Calculated properties

1. rock-salt EuS (Fm-3m): r²SCAN density 6.03 g cm⁻³, energy above the convex hull of competing phases -540 meV/atom, atomization energy per atom 5.02 eV/atom, DOS at E_F 0.33 per eV per atom; vs observed: density 5.75 g/cm³ (cubic, theoretical density), cohesive energy 204.8 kcal/mol (298 K)
2. orthorhombic sodium germanate (Cmc2_1, No. 36): r²SCAN (remark: without LO-TO splitting) highest-frequency Γ mode without LO–TO splitting 792 cm⁻¹
3. B2 YAu: r²SCAN atomic volume 23.0 Å³/atom; vs observed: volume 22.54 Å³/atom (diffraction)
4. tetragonal Sc2CuAu (P4/mmm, No. 123): r²SCAN DOS near E_F (about ±0.4 eV) 0.679 states/eV per atom
5. Ni2SbF6 (P-31m): r2SCAN+rVV10 atomic volume 13.3 Å³/atom
6. La2NiMnO6 (Fm-3m): PBE density 6.98 g cm⁻³, energy above the convex hull of competing phases 41 meV/atom, atomization energy per atom 6.00 eV/atom
7. cubic TlBa2TaO6 (Fm-3m, No. 225), compare: mixture: BEEF-vdW formation energy calculated with the BEEF-vdW functional -2.445 eV/atom, BEEF-vdW ensemble standard deviation of the formation energy 0.265 eV/atom, uncertainty in the energy above the competing-phase mixture 12 meV/atom, ensemble fraction with E < E(competing-phase mixture) 75 %
8. L12 YIn3, +1% biaxial strain in the (001) plane: PET-OMat-S (machine-learned potential) wavenumber of the lowest-lying optical phonon at the Brillouin zone centre (negative if imaginary) 82.47 cm⁻¹
9. rhombohedral MnCoNi6 (R-3m, No. 166), at 4 GPa: PBEsol DOS near E_F (about ±0.2 eV) 1.351 states/eV per atom, DOS spin polarization near E_F -31.44 %, largest atomic spin magnetic moment 3.047 μB
10. monoclinic BaCrSe3 (P2_1/c, No. 14): r2SCAN+rVV10 (remark: the magnetic order is undecided) maximum local moment m_max 2.89 μB, saturation magnetisation μ_0M_s 0.25 T, energy by which FM order is favored over the best competing order 0.0 meV per magnetic atom
11. 3C-silicon carbide (F-43m, No. 216), +1% uniaxial strain along [110]: EDIP (force field) E_strained − E_unstrained 1.214 meV/atom, uniaxial tensile stress (negative in compression) 3.723 GPa
12. TiCuSi (P-62m): r²SCAN net spin moment 0.00 μB per atom